Calculated properties

* HgAgY₂ in Fm3̄m, #225: r2SCAN computed band gap 0.00 eV
* CaSrNBr in R3m, #160: HSE06 computed band gap 3.23 eV
* TiZnAg₂Te₄ in I4̄2m, #121: r2SCAN computed band gap 0.39 eV
* CdBr₂ in Fm3̄m, #225: M06-SX computed band gap 1.59 eV [measured: CdBr2 (R-3m): band gap = 4.47 eV]
* C₆H₃O₂NCl₂ in P1̄, #2: HSE06 computed band gap 3.27 eV
* CdRbCl₂Br in P4/mmm, #123: BLYP computed band gap 1.04 eV
* WFeBa₃N₅ in Cmc2₁, #36: r2SCAN computed band gap 1.31 eV
* PuNaBr₆ in R3̄, #148: HSE06 computed band gap 1.42 eV
* Mn₅B₆ in Cmmm, #65: r2SCAN computed band gap 0.00 eV
* FeGeOSe in P2₁2₁2₁, #19: HSE06 computed band gap 1.75 eV
* RhInCl₆ in C2, #5: HSE06 computed band gap 3.42 eV
* Bi₂CaO₆ in P3̄1m, #162: r2SCAN computed band gap 1.61 eV
* Sn₂Al₂GaInZn₂N₈ in Pc, #7: HSE06 computed band gap 2.14 eV
* Zn₃Sr₄Si in Pmm2, #25: r2SCAN computed band gap 0.00 eV
* A-type Pr₂O₃ in P3̄m1, #164: HSE06 (remark: 4f levels left out) computed band gap 5.18 eV [measured: band gap = 3.5 eV (optical spectra)]
* Sn6PoSe5 in C2/m: r2SCAN+rVV10 computed band gap 0.00 eV
* TlLiI₄ in I4̄, #82: r2SCAN+rVV10 computed band gap 1.49 eV
* MgBaPH in P6₃mc, #186: HISS computed band gap 2.13 eV
* PbK₂GeO₄ in Pmn2₁, #31: r2SCAN computed band gap 3.67 eV
* V6MnCo in Cmmm, at 5 GPa: HSE06 computed band gap 0.00 eV
* In₂K₃CsCl₆ in C2/m, #12: HSE06 computed band gap 4.25 eV
* AgGdOSe in P4/nmm, #129: DSH computed band gap 2.31 eV
* PdCu5 in P-62m: HSE06 computed band gap 0.00 eV
* RhWV₂ in P4/mmm, #123, (110) facet, 6.4 Å thin film: HISS+SOC computed band gap 0.00 eV